DFT results

compound & symmetry & system & experimental value & theory & remark & result \\
\hline
3C-Ag(110)/cubic FeNi$_{3}$(110) interface, fit 2 & - & - & - & r2SCAN+rVV10 & - & work of separation 2.54 J/m²; shortest distance across 2.51 Å; contact potential -0.177 eV \\
BaSrAg$_{2}$Te$_{2}$F$_{2}$ & P4mm & - & - & r2SCAN meta-GGA & - & electron mass (in the ab plane) 0.27 m_e; electron mass (along c) 0.37 m_e \\
ordered Mg$_{0.125}$Zn$_{0.875}$O & Cm & O monovacancy (V$_\text{O}$), Wyckoff position 2a (0.28, 0, 0.67) & - & r2SCAN with HSE06 band edges & further charges may be stable & zero phonon line (electron capture at charge +1) 1.42 eV; relaxation energy (electron capture at charge +1) 1.05 eV; mean phonon energy (electron capture at charge +1) 27 meV; lower bound on the Huang Rhys factor (electron capture at charge +1) 39.1; classical barrier to nonradiative capture (electron capture at charge +1) 0.03 eV \\
Al$_{3}$B$_{2}$P$_{3}$As$_{2}$ & R3m & - & - & HSEsol & - & elastic constant C13 53.84 GPa; elastic constant C33 251.5 GPa; elastic constant C44 51.93 GPa; Poisson's ratio (Hill average) 0.248; Vickers hardness (empirical estimate) 9.500 GPa; longitudinal speed of sound in a polycrystal 7.556 km/s \\
HgCd$_{2}$Te$_{2}$Se & Cmc2$_{1}$ & Hg monovacancy (V$_\text{Hg}$) & - & r2SCAN+rVV10 with HSE06 band edges & - & zero phonon line (hole capture at charge -1) 0.58 eV; relaxation energy (hole capture at charge -1) 0.19 eV; mean phonon energy (hole capture at charge -1) 3 meV; lower bound on the Huang Rhys factor (hole capture at charge -1) 61.2; classical barrier to nonradiative capture (hole capture at charge -1) 0.20 eV; emission peak if radiative (hole capture at charge -1) 0.39 eV \\
Sc$_{3}$MnZn$_{2}$ & P4/mmm & - & - & r2SCAN meta-GGA & - & electrons per atom (filled shells, Sc 3d) 2.1; band centre from the Fermi level (filled shells, Sc 3d) -1.48 eV; electrons per atom (filled shells, Mn 3d) 5.6; band centre from the Fermi level (filled shells, Mn 3d) -3.01 eV; electrons per atom (filled shells, Zn 3d) 9.9; band centre from the Fermi level (filled shells, Zn 3d) -7.20 eV \\
Y5ScAl4 & P4/mmm & (110) surface, 5.0 Å film & - & BEEF-vdW & - & work function 3.26 eV \\
Al$_{3}$W$_{2}$Mo & P2/m & - & - & HSE06 hybrid DFT & - & lowest optical phonon at the zone centre (negative if imaginary) 78.86 cm⁻¹ \\
Mg$_{2}$Al & Cmcm & - & - & r2SCAN meta-GGA & - & resistivity times mean free path along worst axis 10.0 ×10⁻¹⁶ Ω m² \\
NiZnAl4 & I41/amd & - & - & r2SCAN meta-GGA & - & shear modulus 56.9 GPa; Young's modulus 144 GPa; Poisson ratio 0.26; density 4.01 g/cm³; hydrostatic bulk modulus 102 GPa; universal anisotropy index 0.26 \\
La4BiTeS2 & Imma & - & - & r2SCAN+rVV10 & - & field gradient Vzz (Bi) 2.85 ×10²¹ V/m²; field gradient's asymmetry (Bi) 0.73; quadrupole coupling size (Bi) 29.1 MHz; highest NQR line (Bi) 4.63 MHz; field gradient Vzz (Te) -4.34 ×10²¹ V/m²; field gradient's asymmetry (Te) 0.15 \\
V2O5 & C2/m & at 300 K & V2O5 (Pmmn): thermal conductivity = 4.4 W/(m K) (298 K) & r2SCAN+rVV10 & - & lattice thermal conductivity 7.4 W/(m K); isotopically pure lattice thermal conductivity 7.4 W/(m K); lattice thermal conductivity in 100 nm grains 5.3 W/(m K); lattice thermal diffusivity 3.1 mm²/s; isochoric heat capacity 2.39 MJ/(m³ K); heat capacity weighted anharmonic linewidth percent of frequency 2.6 \\
Sr$_{4}$Ta$_{3}$VO$_{12}$ & Im$\bar{3}$m & - & - & r2SCAN+U & - & mean Bader charge (Sr) 1.63 e; mean Bader charge (Ta) 2.81 e; mean Bader charge (V) 1.70 e; mean Bader charge (O) -1.39 e \\
pyrite-type SiAs$_{2}$ & Pa$\bar{3}$ & - & a = 6.023 Å (diffraction) & LAK & - & lattice constant a 6.113 Å \\
BaZn2As2 & Pnma & - & - & HSE06, with r2SCAN's spin-orbit correction & - & calculated band gap in the photodiode 0.63 eV \\
Zn deposited on InGaP$_{2}$(110) & - & - & - & r2SCAN meta-GGA & - & interface energy 0.55 J/m² \\